crystal & space group & case & functional & remark & result & lab value \\
\hline
(001)-oriented cubic PdHg surface & P213, No. 198 & 13.0 Å thick layer & r2SCAN & - & DOS near E_F (about ±0.2 eV) 0.278 states/eV per atom & - \\
LiBa2AuAs2 & P-6m2 & - & PBEsol+D3(BJ) & doubtful: it includes the strain energy of another functional's geometry & heat of formation -0.97 eV atom⁻¹ & - \\
Hf6PtSb2 & P-62m & - & r2SCAN & - & volume 21.2 Å³ per atom & - \\
trigonal Ga7AlN5As3 & P3m1, No. 156 & (0001) plane strained biaxially by -3% & PBEsol & - & volume 14.3 Å³ per atom & - \\
cubic Mg4CoPt3Sb4 & P-43m, No. 215 & - & PET-OMat-S (machine-learned potential) & - & polycrystalline shear wave velocity 1.949 km s⁻¹; Debye temperature (elastic) 237.3 K & - \\
InGa2AlO6 & Pna21 & - & HSEsol & - & volume 10.4 Å³ per atom & - \\
tetragonal Ti2Co & I4/mmm, No. 139 & +2.4% axial strain along [110] at fixed cross-section & PBEsol & - & DOS near E_F (about ±0.2 eV) 0.920 states/eV per atom; Fermi-surface average of v_F 2.745 10⁵ m/s; near-E_F spin polarization 3.92 %; maximum site-projected spin moment 0.391 μ_B; ΔE vs. the undeformed cell 5.830 meV atom⁻¹; axial stress under uniaxial loading (tensile positive) 5.566 GPa & - \\
Ba4SrTe5 & I4/mmm & - & r2SCAN+rVV10 & - & mean Bader charge on barium atoms 1.41 e; mean Bader charge on strontium atoms 1.51 e; mean Bader charge on tellurium atoms -1.43 e & - \\
BiInTe2 & R-3m & - & r2SCAN+rVV10 & - & crystal elongation from the Wulff construction 1; Wulff shape flatness 1.17; fraction of the Wulff shape covered by the predominant {hkl} family 33 %; average surface energy γ_avg of the Wulff particle 0.39 J/m²; formation energy of a 5 nm nanoparticle -0.188 eV atom⁻¹; sphericity of the Wulff shape 0.95 & - \\
orthorhombic Mn2IrCo2AuAl2 & Imma, No. 74 & - & PBEsol & - & theoretical bandgap 0.00 eV & - \\
monoclinic ordered Ba0.25Sr0.5Ca0.25Se & P2/m, No. 10 & 600 K & r2SCAN+rVV10 & - & frequency below which phonons contribute 50% of κ_L in 100 nm grains 58 cm-1; frequency below which phonons contribute 90% of κ_L in 100 nm grains 105 cm-1 & - \\
CrPO5 & - & point defect N_P in a sheet, 1 of 4 replaced & HSE06 & - & theoretical widest band gap in the vicinity of the Fermi level 3.454 eV; theoretical energy gap between occupied and unoccupied states 3.454 eV; total spin magnetic moment of the cell 4 μ_B; maximum site-projected spin moment 0.933 μ_B & - \\
BaIrSnGe2 & I4mm & - & r2SCAN & - & heat of formation -0.55 eV atom⁻¹ & - \\
orthorhombic AgCuMn2Cr2O8 & Imm2, No. 44 & - & r2SCAN+U & - & modulus of elasticity in shear 52 GPa; Young's modulus 142 GPa & - \\
ZrPd4Zn5 & P4/mmm & neutral Zr vacancy, 40-atom cell & HSE06 & - & DOS near E_F (about ±0.4 eV) 0.367 states/eV per atom & - \\
orthorhombic LaCo5P3 & Cmcm, No. 63 & point defect As_P (6-fold site), 1 of 12 replaced & r2SCAN & - & length of lattice vector a 3.618 Å; lattice parameter b 11.40 Å; c 11.38 Å; doped-site bond distance d_avg, averaged over the 6 nearest neighbours 2.351 Å; relative change in volume per atom 0.902 % & - \\
(111)-oriented CrB-type tantalum monoboride surface & - & - & PBEsol & - & work function Φ 4.39 eV & TaB (Cmcm): work function = 2.89 eV \\
orthorhombic Sr2LaNbN4 & Pmn21, No. 31 & - & r2SCAN & - & mean Bader charge on strontium atoms 1.46 e; mean Bader charge on lanthanum atoms 1.85 e; mean Bader charge on niobium atoms 2.24 e; mean Bader charge on nitrogen atoms -1.75 e & - \\
SnI2 & P-3m1 & - & r2SCAN+rVV10 & - & volume 40.6 Å³ per atom & - \\
orthorhombic terbium cobaltite (TbCoO3) & Pnma, No. 62 & - & r2SCAN+U & - & compression modulus 220 GPa & - \\
tetragonal ordered Mg0.5Cd0.25Zn0.25O & I-42m, No. 121 & point defect V_Mg & r2SCAN with HSE06 band edges & - & (1-/2-) level relative to the valence band maximum 2.05 eV; (1-/2-) level's depth below the conduction band minimum 0.94 eV & - \\
rhombohedral Zr2SbS & R3m, No. 160 & - & BLYP & - & DOS near E_F (about ±0.2 eV) 0.593 states/eV per atom; Fermi-surface average of v_F 4.771 10⁵ m/s & - \\
palmierite-type Ba3Nb2O8 & R-3m & +0.5% biaxial strain in the (0001) plane & r2SCAN & - & volume 17.5 Å³ per atom & unstrained Ba3Nb2O8 (R-3m): volume = 17.29 Å³/atom (diffraction) \\
tetragonal V8Mo & I4/mmm, No. 139 & - & r2SCAN & - & mean Bader atomic volume of vanadium 13.0 Å³; mean Bader atomic volume of molybdenum 18.8 Å³ & - \\